Calculated properties

Q: What does r2SCAN give for KMgPO4·6H2O in #31?
A: The net magnetization is 0.00 μ_B/atom.

Q: What does r2SCAN give for Ca2ThSi8O20 in #97?
A: The powder d_eff is 0.00 pm/V and the maximum SHG coefficient d for parallel pump and harmonic polarizations is 0.00 pm/V.

Task: estimate the r2SCAN result for the (001) surface of CaPb4S5 in Immm (10.4 Å film).
Answer: surface IP 4.46 eV

Task: estimate the HSE06 result for the (100) surface of Sr8N4S in #216 (2 Sr termination above 2 N, from the bulk band edges).
Answer: surface electron affinity 1.66 eV

Q: What does r2SCAN give for Lu2MgTe4 in Fd-3m?
A: The enthalpy of formation is -1.42 eV per atom.

Q: What does r2SCAN+rVV10 with HSE06 band edges give for C2/c ZrMo2O8(001) on Pnma Bi2S3(100)?
A: The valence band offset of ZrMo2O8 with respect to Bi2S3 is -2.56 eV and the conduction band offset of ZrMo2O8 with respect to Bi2S3 is 0.139 eV.

Q: What does r2SCAN+U give for Ba3SrY8Cu4O20 in Pm?
A: The Ba 5p orbital occupancy per atom is 5.9, the occupied Ba 5p band center relative to the valence band maximum is -11.10 eV, the Y 4d orbital occupancy per atom is 1.3, the occupied Y 4d band center relative to the valence band maximum is -2.76 eV, the Cu 3d orbital occupancy per atom is 9.2 and the occupied Cu 3d band center relative to the valence band maximum is -3.62 eV.

Task: estimate the r2SCAN result for MgGa2 in #155.
Answer: V/N 18.5 Å³/atom
Experiment gives MgGa2 (P63/mmc) a volume of 19.01 Å³/atom (diffraction).

Task: estimate the r2SCAN+U result for iron trifluoride in #191.
Answer: enthalpy of formation -2.62 eV per atom
Experimentally, FeF3 (R-3c) has a formation enthalpy of -1045 kJ/mol (298 K).

Q: What does r2SCAN give for the (111) surface of Mn2Fe21B6 in #225 (3 Fe termination above 3 Fe and 3 B)?
A: The on-site magnetic moment μ of the outermost Fe atoms is 2.66 μ_B and the on-site magnetic moment μ of the outermost Mn atoms is 3.74 μ_B.

Task: estimate the G₀W₀@r2SCAN result for Mn5Si3-type Y5Si3.
Answer: excited-electron lifetime at 2 eV from one-shot GW 4.3 fs, G0W0 electron inelastic mean free path at 2 eV 1.1 nm, G0W0 electron inelastic mean free path at 5 eV 0.3 nm, G0W0 quasiparticle lifetime of holes 2 eV below the Fermi level 4.7 fs and inelastic scattering length of holes at 2 eV in the G0W0 approximation 1.0 nm

Task: estimate the r2SCAN+rVV10 shifted to the HSE06 gap result for ThI3Cl in #12.
Answer: refractive index n at 41° from [100] (λ = 589 nm) 2.10, n at 589 nm along the indicatrix axis 32° from the crystallographic c axis 2.14 and refractive index n_b at 589 nm 2.26

Q: What does v2-sregTM give for TaCoNiAl in F-43m?
A: The DOS within ~0.2 eV of E_F is 0.991 states/eV per atom and the Fermi-surface average of v_F is 2.165 10⁵ m/s.

Q: What does r2SCAN give for Ag2CdSiSeTe3 in Cm (-2.4% biaxial strain in the (100) plane)?
A: The lowest ω_opt(Γ) (< 0 if imaginary) is 22.46 cm-1.

Q: What does r2SCAN with HSE06 band edges give for Sn on In's site in SrCuInS3 in P21/m (in the growth that favours it most)?
A: The E_f(q = +1, E_F = E_VBM) is -0.34 eV, the E_f(q = 0, E_F = E_VBM) is 0.52 eV and the E_f(q = -1, E_F = E_VBM) is 1.40 eV.

Task: estimate the PBEsol result for Co3Zn in #187 (remark: without LO-TO splitting).
Answer: top zone-centre optical mode 318 cm-1